Task: estimate the PET-OMAD-S (machine-learned potential) result for ordered ZnTe$_{0.25}$S$_{0.75}$ (space group P$\bar{4}$3m, cubic).
Answer: bulk modulus B$_0$ 67 GPa

Q: What does PET-OMat-S (machine-learned potential) give for ZnGeN$_2$ (space group R$\bar{3}$m, rhombohedral)?
A: The bulk modulus B$_0$ is 193 GPa.

Q: What does DFT (PBEsol) give for Ni$_3$Hf$_2$S$_2$ (space group R$\bar{3}$m, rhombohedral)?
A: The bulk modulus B$_0$ is 157 GPa.

As measured, unstrained SnO2 (cassiterite, P42/mnm) has a bulk modulus of 200 GPa (isothermal).
Q: What does DFT (PBEsol) give for cassiterite (SnO$_2$) ((001)-plane biaxial strain: -1.6%)?
A: The bulk modulus B$_0$ is 212 GPa.

Task: estimate the r2SCAN+rVV10 result for K$_2$Cr(BO$_3$)$_2$ (space group R$\bar{3}$m, rhombohedral).
Answer: bulk modulus B$_0$ 97 GPa

Task: estimate the r2SCAN meta-GGA result for YPd3Si2 (space group Imma).
Answer: bulk modulus B$_0$ 152 GPa

In experiments on Pt (Fm-3m), the bulk modulus is 278.3 GPa (fcc).
Task: estimate the WC result for Pt (space group Fm$\bar{3}$m, cubic).
Answer: bulk modulus B$_0$ 281 GPa

Task: estimate the PET-OMat-S (machine-learned potential) result for Mg$_3$PCl$_3$ (space group Pm$\bar{3}$m, cubic).
Answer: bulk modulus B$_0$ 54 GPa

Q: What does DFT-LDA give for Mg$_2$AgRh (space group Fm$\bar{3}$m, cubic)?
A: The bulk modulus B$_0$ is 110 GPa.

Q: What does r2SCAN meta-GGA give for LiNbOsSn (space group F$\bar{4}$3m, cubic)?
A: The bulk modulus B$_0$ is 179 GPa.

Task: estimate the DFT (PBEsol) result for Mg$_2$Ni$_3$B (space group R$\bar{3}$m, rhombohedral).
Answer: bulk modulus B$_0$ 153 GPa

Task: estimate the r2SCAN meta-GGA result for SrMnGe (space group P4/nmm).
Answer: bulk modulus B$_0$ 47 GPa

Q: What does r2SCAN+rVV10 give for RaBiO$_2$I (space group Cmcm, orthorhombic)?
A: The bulk modulus B$_0$ is 38 GPa.

In the lab, BaO (Fm-3m) shows a bulk modulus of 66.2 GPa (halite, isothermal).
Q: What does DFT (PBE) give for rocksalt BaO?
A: The bulk modulus B$_0$ is 70 GPa.

Q: What does PET-MAD-S 1.6 (machine-learned potential) give for Zr2RuSi (space group P63/mmc)?
A: The bulk modulus B$_0$ is 128 GPa.

Q: What does r2SCAN meta-GGA give for CaPtIn2 (space group Cmcm)?
A: The bulk modulus B$_0$ is 75 GPa.

Task: estimate the DFT (PBE) result for Ni9Ga (space group P-1).
Answer: bulk modulus B$_0$ 191 GPa

Q: What does PET-MAD-S 1.6 (machine-learned potential) give for ordered Mg$_{0.25}$Zn$_{0.75}$Se (space group I$\bar{4}$2m, tetragonal)?
A: The bulk modulus B$_0$ is 57 GPa.

Experiment gives HfC (Fm-3m) a bulk modulus of 242 GPa (B1 NaCl, 298 K).
Task: estimate the DFT-LDA result for rock-salt HfC (space group Fm-3m).
Answer: bulk modulus B$_0$ 268 GPa

Experiment gives unstrained GaSb (zincblende, F-43m) a bulk modulus of 57 GPa.
Q: What does DFT (PBEsol) give for zincblende GaSb (space group F$\bar{4}$3m, cubic) ((001)-plane biaxial strain: -1.2%)?
A: The bulk modulus B$_0$ is 55 GPa.

Task: estimate the r2SCAN+rVV10 result for SrZrSiO$_5$ (space group C2/c, monoclinic).
Answer: bulk modulus B$_0$ 121 GPa

Q: What does r2SCAN+U give for AlCrF6 (space group R-3)?
A: The bulk modulus B$_0$ is 43 GPa.

Task: estimate the r2SCAN+rVV10 result for RbMgPdF$_5$ (space group Imma, orthorhombic).
Answer: bulk modulus B$_0$ 51 GPa

Measurements on unstrained ScAl3 (L12 ordered cubic, Pm-3m) find a bulk modulus of 91.5 GPa (298 K).
Task: estimate the PET-OMat-S (machine-learned potential) result for ScAl$_3$ (space group Pm$\bar{3}$m, cubic) (in the unit cell of RhAl$_3$).
Answer: bulk modulus B$_0$ 164 GPa